Calculated properties

Calculations on rhombohedral Sn<sub>3</sub>(PO<sub>4</sub>)F<sub>3</sub> in R3, no. 146 with GW (G0W0@r2SCAN) yield a theoretical direct band gap of 6.27 eV, a VBM quasiparticle weight Z of 0.80, a Z factor at the conduction band edge of 0.83, a theoretical E<sub>g</sub>^SOC of 6.16 eV and a theoretical smallest direct gap including spin–orbit coupling (SOC) of 6.21 eV. Experimentally, Sn3(PO4)F3 (R3) has an optical gap of 4.31 eV (at room temperature, by diffuse reflectance, on a powder).
With HSE06, we obtain for cubic Zr<sub>3</sub>GeO<sub>8</sub> in P-43m, no. 215 a theoretical direct band gap of 5.74 eV and a theoretical E<sub>g</sub>^SOC of 5.70 eV.
With HSE06, we obtain for orthorhombic Ba<sub>2</sub>CdHfO<sub>5</sub> in Ima2, no. 46 a theoretical direct band gap of 3.49 eV.
Calculations on Li2BaSrGa2N4 in P21/c with r2SCAN+rVV10 yield a theoretical direct band gap of 2.33 eV.
Calculations on rock salt strontium monoselenide in Fm-3m, no. 225 with PBE+D3 yield a theoretical direct band gap of 2.74 eV. Measurements on it find a smallest direct gap of 4.47 eV (NaCl structure, 2 K, at X).
Calculations on trigonal Tl<sub>2</sub>Sn<sub>2</sub>Si<sub>2</sub>O<sub>7</sub> in P-3m1, no. 164 with r2SCAN yield a theoretical direct band gap of 3.16 eV and a theoretical E<sub>g</sub>^SOC of 2.56 eV.
With rev-vdW-DF2, we obtain for pseudowollastonite-type strontium metasilicate a theoretical direct band gap of 4.61 eV.
Calculations on tetragonal CaMgTe<sub>2</sub> in I-42d, no. 122 with HSE06 yield a theoretical direct band gap of 3.53 eV, a theoretical E<sub>g</sub>^SOC of 3.29 eV, a mass per unit volume of 3.42 g cm⁻³ and an energy above the lowest-energy combination of other phases of 144 meV atom⁻¹.
Calculations on monoclinic Na<sub>3</sub>TbTm<sub>2</sub>Te<sub>6</sub> in C2/m, no. 12 with HSE06 (remark: 4f levels left out) yield a theoretical direct band gap of 2.50 eV, a theoretical E<sub>g</sub>^SOC of 1.50 eV and a theoretical smallest direct gap including spin–orbit coupling (SOC) of 2.36 eV.
Calculations on triclinic AcReO<sub>4</sub>F<sub>2</sub> in P1, no. 1 with HSE06 yield a theoretical direct band gap of 5.83 eV, a theoretical E<sub>g</sub>^SOC of 5.67 eV and a theoretical smallest direct gap including spin–orbit coupling (SOC) of 5.77 eV.
Calculations on trigonal MnPtTeO<sub>6</sub> in P-31c, no. 163 with r2SCAN+U yield a theoretical direct band gap of 2.53 eV and a theoretical E<sub>g</sub>^SOC of 2.41 eV.
With HSE06, we obtain for orthorhombic Li<sub>2</sub>(N<sub>2</sub>H<sub>4</sub>)(BH<sub>4</sub>)<sub>2</sub> in P2<sub>1</sub>2<sub>1</sub>2<sub>1</sub>, no. 19 a theoretical direct band gap of 7.76 eV and a theoretical E<sub>g</sub>^SOC of 7.74 eV.
With HSE06, we obtain for monoclinic Na<sub>2</sub>BiNi<sub>2</sub>O<sub>6</sub> in C2/m, no. 12 a theoretical direct band gap of 0.36 eV.
With HSE06, we obtain for rhombohedral Li<sub>2</sub>SrP<sub>2</sub>O<sub>7</sub> in R32, no. 155 a theoretical direct band gap of 6.86 eV and a theoretical E<sub>g</sub>^SOC of 6.82 eV.
Calculations on monoclinic Sr<sub>2</sub>(SO<sub>3</sub>)(SO<sub>4</sub>) in Cm, no. 8 with HSE06 yield a theoretical direct band gap of 6.69 eV and a theoretical E<sub>g</sub>^SOC of 6.64 eV.
Calculations on hexagonal Al<sub>3</sub>BC in P6<sub>3</sub>cm, no. 185 with HSE06 yield a theoretical direct band gap of 1.97 eV.
Calculations on Ca2InTaO6 in C2/m with HSE06 yield a theoretical direct band gap of 5.42 eV, a theoretical E<sub>g</sub>^SOC of 5.37 eV and a theoretical smallest direct gap including spin–orbit coupling (SOC) of 5.41 eV.
With HSEsol, we obtain for monoclinic Lu<sub>2</sub>MoO<sub>6</sub> in C2/c, no. 15 a theoretical direct band gap of 3.34 eV, a theoretical E<sub>g</sub>^SOC of 3.32 eV, a mass per unit volume of 8.40 g cm⁻³ and an energy above the lowest-energy combination of other phases of -25 meV atom⁻¹.
Calculations on rhombohedral magnesium sulphide in R3m, no. 160 with GW (G0W0@r2SCAN) yield a theoretical direct band gap of 5.57 eV, a VBM quasiparticle weight Z of 0.79 and a Z factor at the conduction band edge of 0.83.
With r2SCAN+rVV10, we obtain for monoclinic Cs<sub>2</sub>TlBr<sub>3</sub> in C2/m, no. 12 a theoretical direct band gap of 4.05 eV and a theoretical E<sub>g</sub>^SOC of 3.77 eV.
Calculations on NbSiO4 in I41/amd with HSE06 yield a theoretical direct band gap of 2.58 eV.
Calculations on monoclinic C<sub>10</sub>H<sub>18</sub>O<sub>2</sub> in C2, no. 5 with HSE06 yield a theoretical direct band gap of 6.02 eV and a theoretical E<sub>g</sub>^SOC of 5.95 eV.
With HSE06, we obtain for tetragonal CaZnF<sub>4</sub> in I4<sub>1</sub>/amd, no. 141 a theoretical direct band gap of 7.33 eV and a theoretical E<sub>g</sub>^SOC of 7.31 eV.
Calculations on Rb2BaPu3O12 in R-3m with HSE06 yield a theoretical direct band gap of 2.83 eV.
With HSE06, we obtain for hexagonal Ce<sub>3</sub>FeAlS<sub>7</sub> in P6<sub>3</sub>, no. 173 a theoretical direct band gap of 2.84 eV.
With HSE06, we obtain for LaHSe in P63/mmc a theoretical direct band gap of 2.92 eV and a theoretical E<sub>g</sub>^SOC of 2.91 eV.
With r2SCAN, we obtain for triclinic Zr<sub>2</sub>ON<sub>2</sub> in P1, no. 1 a theoretical direct band gap of 2.24 eV.
With HSE06, we obtain for trigonal CsRbTiBr<sub>6</sub> in P312, no. 149 a theoretical direct band gap of 2.89 eV and a theoretical E<sub>g</sub>^SOC of 2.82 eV.
Calculations on PbBiMnO6 in P-31c with HSE06 yield a theoretical direct band gap of 0.20 eV.
Calculations on orthorhombic BiCdSe<sub>2</sub>Br in Pnma, no. 62 with HSE06+D3 yield a theoretical direct band gap of 2.27 eV, a mass per unit volume of 7.13 g cm⁻³ and an energy above the lowest-energy combination of other phases of -11 meV atom⁻¹.
With HSE06, we obtain for trigonal PbHg<sub>2</sub>F<sub>6</sub> in P321, no. 150 a theoretical direct band gap of 3.97 eV.
With HSE06, we obtain for Ca2In2O5 in Pnma a theoretical direct band gap of 2.71 eV, a mass per unit volume of 5.06 g cm⁻³ and an energy above the lowest-energy combination of other phases of 55 meV atom⁻¹.